DFT results

Ga2Sn2Bi (space group P4/mbm) / r²SCAN+rVV10 / convex hull distance ΔE_hull 160 meV per atom / crystal binding energy relative to isolated atoms 2.95 eV per atom / density of states at the Fermi energy 0.43 per eV per atom / γ_band 5.10 mJ/(mol K²) / density ρ 7.92 g/cm^3 / formation energy per atom including spin-orbit coupling 0.156 eV per atom
YPt5Si (space group P4/mmm) / r2SCAN / convex hull distance ΔE_hull 0.0 meV per atom / crystal binding energy relative to isolated atoms 6.29 eV per atom / density of states at the Fermi energy 0.22 per eV per atom / γ_band 3.64 mJ/(mol K²) / density ρ 15.74 g/cm^3 / formation energy per atom including spin-orbit coupling -0.932 eV per atom
KBeSb (space group P63/mmc) / PBEsol / S(298.15 K) 100.98 J/(mol K)
YbV(AsO4)2 (space group C2/m) / r²SCAN+U / convex hull distance ΔE_hull 36 meV per atom / density of states at the Fermi energy 0.55 per eV per atom / γ_band 15.5 mJ/(mol K²) / density ρ 5.48 g/cm^3 / formation energy per atom including spin-orbit coupling -2.184 eV per atom
Li2NiBr5 (space group Cm), biaxial ε∥ = -1.6%, (010) plane / PBEsol+DMFT / linear specific heat coefficient γ 5.208 mJ/(mol K²)
rock-salt ScS / PBEsol / average linear CTE at room temperature 12.38 ppm/°C / mode-averaged Grüneisen parameter at room temperature 1.871 / heat capacity Cp at room temperature 46.28 J/(mol K) / S(298.15 K) 52.30 J/(mol K)
NiZn with Sb substituted for 4 of the 10 Zn atoms / r2SCAN (remark: it fails the test of stability) / volumetric change from elements to compound -17.2 % / ΔHf -0.117 eV/atom / decomposition energy (compound minus competing phases) 0.13 eV/atom
MoCo2CuAl4 (space group R-3m) / PBEsol+DMFT / linear specific heat coefficient γ 14.448 mJ/(mol K²)
LaMnSbO (space group P4/nmm) / r2SCAN / lattice vibrational entropy at 50 K 16.0 J/(mol K) / lattice vibrational entropy at 100 K 47.2 J/(mol K) / lattice vibrational entropy at 200 K 97.6 J/(mol K) / lattice vibrational entropy at 298 K 133.2 J/(mol K) / lattice vibrational entropy at 600 K 199.6 J/(mol K) / lattice vibrational entropy at 1000 K 250.0 J/(mol K)
Ba3InTe2O9 (space group P-3m1) / r2SCAN / convex hull distance ΔE_hull 122 meV per atom / crystal binding energy relative to isolated atoms 4.64 eV per atom / density of states at the Fermi energy 0.19 per eV per atom / γ_band 6.6 mJ/(mol K²) / density ρ 6.72 g/cm^3 / formation energy per atom including spin-orbit coupling -2.059 eV per atom
TaAu (space group Pmmn) / PET-OMAD-S (machine-learned potential) / wavenumber of the lowest-lying optical phonon at the Brillouin zone centre (negative if imaginary) 96.68 cm⁻¹ / average linear CTE at room temperature 9.512 ppm/°C / mode-averaged Grüneisen parameter at room temperature 2.438 / heat capacity Cp at room temperature 49.64 J/(mol K) / S(298.15 K) 84.94 J/(mol K)
CuSn with Pb substituted for 2 of the 10 Sn atoms / r2SCAN / volumetric change from elements to compound -4.25 % / ΔHf -0.0086 eV/atom / decomposition energy (compound minus competing phases) 0.0329 eV/atom
SrPd4Au8 (space group I4/mmm) / r2SCAN / convex hull distance ΔE_hull 23 meV per atom / crystal binding energy relative to isolated atoms 3.79 eV per atom / density of states at the Fermi energy 0.34 per eV per atom / γ_band 10.5 mJ/(mol K²) / density ρ 14.52 g/cm^3 / formation energy per atom including spin-orbit coupling -0.279 eV per atom
RhGe (space group Pnma) / r²SCAN with the coupling to phonons / Sommerfeld constant γ from r2SCAN 3.46 mJ/(mol K²) [expt.: Sommerfeld coefficient 3.54 mJ/(mol K²) (below 6 K, from the heat capacity, on a polycrystal)]
Y3Rh2Ir (space group P-3m1) / r2SCAN / convex hull distance ΔE_hull 0.0 meV per atom / crystal binding energy relative to isolated atoms 5.95 eV per atom / density of states at the Fermi energy 0.42 per eV per atom / γ_band 5.94 mJ/(mol K²) / density ρ 9.24 g/cm^3 / formation energy per atom including spin-orbit coupling -0.875 eV per atom
amorphous Si–As–Te–S (26 at.% Si, 14 at.% As, 48 at.% Te and 12 at.% S) / r²SCAN+rVV10 (remark: a learned potential made the glass) / vibrational contribution to the entropy at room temperature 4.65 k_B per atom / E_ZPE 33.9 meV per atom
Mo2CoNi (space group Pmm2) / r2SCAN / convex hull distance ΔE_hull 98 meV per atom / crystal binding energy relative to isolated atoms 5.08 eV per atom / density of states at the Fermi energy 0.68 per eV per atom / γ_band 6.40 mJ/(mol K²) / density ρ 9.95 g/cm^3
Hf6VRh5 (space group Pmmn) / r2SCAN / convex hull distance ΔE_hull 46 meV per atom / crystal binding energy relative to isolated atoms 6.59 eV per atom / density of states at the Fermi energy 0.47 per eV per atom / γ_band 13.3 mJ/(mol K²) / density ρ 12.92 g/cm^3 / formation energy per atom including spin-orbit coupling -0.761 eV per atom
shandite-type Ni3In2Se2 / PBEsol+DMFT / linear specific heat coefficient γ 10.549 mJ/(mol K²)
CaCuTeF (space group P4/nmm) / r2SCAN / lattice vibrational entropy at 50 K 21.6 J/(mol K) / lattice vibrational entropy at 100 K 56.8 J/(mol K) / lattice vibrational entropy at 200 K 111.6 J/(mol K) / lattice vibrational entropy at 298 K 148.0 J/(mol K) / lattice vibrational entropy at 600 K 216.0 J/(mol K) / lattice vibrational entropy at 1000 K 266.4 J/(mol K)
TiNiGe (space group Pnma) / PBEsol+DMFT / linear specific heat coefficient γ 0.960 mJ/(mol K²)
Ti3Cu4Si2 (space group P-62m) / r2SCAN / convex hull distance ΔE_hull 9 meV per atom / crystal binding energy relative to isolated atoms 4.77 eV per atom / density of states at the Fermi energy 0.45 per eV per atom / γ_band 9.54 mJ/(mol K²) / density ρ 6.20 g/cm^3
YNiP2 (space group I-4m2) / PBEsol+DMFT / linear specific heat coefficient γ 3.236 mJ/(mol K²)
Hf2ZrS6 (space group C2/m) / r²SCAN+rVV10 / CV,m at 50 K 48.6 J/(mol K) / CV,m at 100 K 110.7 J/(mol K) / CV,m at 200 K 180.0 J/(mol K) / CV,m at 298 K 202.5 J/(mol K) / CV,m at 600 K 218.7 J/(mol K) / CV,m at 1000 K 222.3 J/(mol K)